Calculated properties

Task: estimate the r2SCAN meta-GGA result for NiCu2Zn6 (P-3m1).
Answer: principal component of the electric field gradient at the nickel site -0.82 ×10²¹ V/m², EFG asymmetry (Ni) 0.00, abs(CQ) for Ni 3.22 MHz, position of the highest-frequency peak in the nickel NQR spectrum 1.61 MHz, principal component of the electric field gradient at the copper site 0.07 ×10²¹ V/m² and EFG asymmetry (Cu) 0.00

Task: estimate the r2SCAN with HSE06 band edges result for H at an interstitial site in K1 Nb1 S2 (P63/mmc, no. 194) (Δμ at the growth limit of lowest defect ΔHf) (remark: further charges may be stable).
Answer: formation energy at the VBM for charge state +1 1.02 eV, formation energy at the VBM for charge state 0 1.96 eV and formation energy at the VBM for charge state -1 2.75 eV

Task: estimate the r2SCAN+rVV10 result for the 121Sb Mössbauer spectrum of Sb2O3 (Fd-3m).
Answer: isomer shift (IS) at the Sb site relative to InSb -3.28 mm/s, quadrupole coupling eQV_zz at the Sb site 16.99 mm/s, principal component of the electric field gradient at the antimony site -38.8 ×10²¹ V/m² and EFG asymmetry (Sb) 0.00

Q: What does GW (G0W0@r2SCAN) give for coesite (SiO2) (ε_biax = +2% in the (100) plane)?
A: The calculated lowest direct band-gap energy E_dir is 8.877 eV and the median photon energy of the optical transitions is 16.97 eV.
Experimentally, unstrained SiO2 (P42/mnm) has an optical gap of 8.75 eV (single crystal, 290 K, optical absorption threshold).

Task: estimate the r2SCAN meta-GGA result for B1 K1 N2 Na2 (I4/mmm, no. 139) (temperature: 300 K).
Answer: single-grain lattice thermal conductivity κl (a axis, 100 nm grain) 3.0 W/m·K, κL ∥ b (within one 100 nm grain) 3.0 W/m·K and intragranular κ_lat along the c axis (grain size 100 nm) 2.1 W/m·K

Q: What does DFT (PBEsol) give for Al4 Ga1 N5 (Immm, no. 71) (external pressure of 6 GPa)?
A: The cell volume per atom is 8.3 Å³ per atom.

Q: What does r2SCAN meta-GGA give for half-Heusler HfCoBi?
A: The formation energy per atom is -0.32 eV/atom.

Task: estimate the r2SCAN meta-GGA result for Ca1 Sb1 Sr1 (I4/mmm, no. 139) (remark: doubtful: differences from other cells or methods may come from unequal k-meshes, smearings or other settings).
Answer: coefficient of linear expansion at room temperature averaged over the three principal axes 21.15 ×10⁻⁶ K⁻¹, basal-plane linear expansion coefficient α⊥ at room temperature 27.63 ×10⁻⁶ K⁻¹, c-axis coefficient of thermal expansion (CTE) at room temperature 8.195 ×10⁻⁶ K⁻¹ and Grüneisen parameter at room temperature 1.702

Q: What does r2SCAN+rVV10 with HSE06 band edges give for a K-on-Tb antisite in K1 S2 Tb1 (R-3m, no. 166) (Δμ at the growth limit of lowest defect ΔHf) (remark: further charges may be stable)?
A: The formation energy at the VBM for charge state -1 is 2.96 eV and the formation energy at the VBM for charge state -2 is 3.95 eV.

Task: estimate the r2SCAN meta-GGA result for Ti2GaC MAX phase.
Answer: superconducting transition temperature for μ* = 0.10 0.00 K and superconducting transition temperature for μ* = 0.16 0.00 K

Task: estimate the r2SCAN meta-GGA result for Ag2 As1 Cs1 O4 (I-42m, no. 121).
Answer: convex hull distance ΔE_hull 5 meV atom⁻¹, crystal binding energy relative to isolated atoms 3.70 eV/atom and density ρ 6.02 g cm⁻³

Task: estimate the DFT (PBEsol) result for Ba1 Fe1 O6 Se1 (P312, no. 149).
Answer: frequency of the lowest Γ-point optical mode (negative values denote imaginary frequencies) 93.48 1/cm

Task: estimate the DFT-LDA result for L12 TaRh3 (Pm-3m, no. 221) (-1.2% uniaxial deformation along [110]).
Answer: frequency of the lowest Γ-point optical mode (negative values denote imaginary frequencies) 132.2 1/cm

Task: estimate the r2SCAN meta-GGA result for cubic CsLiMoO4 (remark: has imaginary modes; without LO-TO splitting).
Answer: highest optical phonon frequency at Γ 962 1/cm
In experiments on it, the highest zone-centre phonon is 925 cm⁻¹ (single crystal, stimulated Raman scattering).

Q: What does r2SCAN+rVV10 give for Bi1 Hf1 Sb1 Zr1 (P-6m2, no. 187)?
A: The Fermi-level density of states is 0.35 per eV per atom.

Q: What does r2SCAN meta-GGA give for a randomly mixed alloy of Ba0.754Ca0.246O (Fm-3m, no. 225)?
A: The cell volume per atom is 19.5 Å³ per atom.

Task: estimate the PET-OMat-S (machine-learned potential) result for Ge2 Pt2 Y1 (I4/mmm, no. 139).
Answer: cell volume per atom 18.9 Å³ per atom

Task: estimate the r2SCAN meta-GGA result for xenotime-type ScAsO4.
Answer: dimensionless Fröhlich coupling strength for electrons 1.93, polaron binding energy for electrons 145 meV, electron effective mass including polaronic renormalisation 0.84 m_0, valence-band Fröhlich constant 4.48, binding energy of the hole polaron 349 meV and effective LO phonon energy ħω_LO 73 meV

Task: estimate the r2SCAN with spin–orbit coupling result for electron transport in Ba1 Pt1 S2 (Cmcm, no. 63) (remark: The undoped crystal's own electrons and holes change the coefficient by 10 μV/K or more up to 10¹⁸ per cm³ at 300 K, up to 10²⁰ at 600 K and up to 10²⁰ at 900 K, and the second set's often at heavier doping and lower temperature too. Those values hang on the gap, and on giving electrons and holes the same relaxation time. r2SCAN usually makes a gap too narrow. HSE06 gives these bands a gap of 0.92 eV).
Answer: 900 K Seebeck coefficient when doped to 1e+18 carriers per cubic centimeter -34 uV/K, 900 K Seebeck coefficient when doped to 1e+19 carriers per cubic centimeter -47 uV/K, 900 K Seebeck coefficient when doped to 1e+20 carriers per cubic centimeter -146 uV/K and 900 K Seebeck coefficient when doped to 1e+21 carriers per cubic centimeter -140 uV/K

Q: What does r2SCAN meta-GGA give for F4 K1 O1 V1 (P21/c, no. 14)?
A: The static relative permittivity is 7.0.

Task: estimate the r2SCAN meta-GGA result for Ag1 Li2 Sn1 (F-43m, no. 216).
Answer: cell volume per atom 17.5 Å³ per atom
Experimentally, it has a volume of 17.58 Å³/atom (diffraction).

Q: What does r2SCAN meta-GGA give for Mg1 Rh1 Zr2 (P4mm, no. 99) (+1% uniaxial deformation along [110]) (remark: without LO-TO splitting)?
A: The highest optical phonon frequency at Γ is 284 1/cm.

Q: What does r2SCAN+U+rVV10 give for Ba1 Mn1 S5 Sc2 (Pnnm, no. 58)?
A: The largest atom-resolved magnetic moment is 4.28 Bohr magnetons, the μ_0M_s is 0.00 T and the min(E_non-FM) − EFM is -28 meV per magnetic atom.

Task: estimate the r2SCAN meta-GGA result for Ti5MoZn2 (I4/mmm).
Answer: cell volume per atom 16.0 Å³ per atom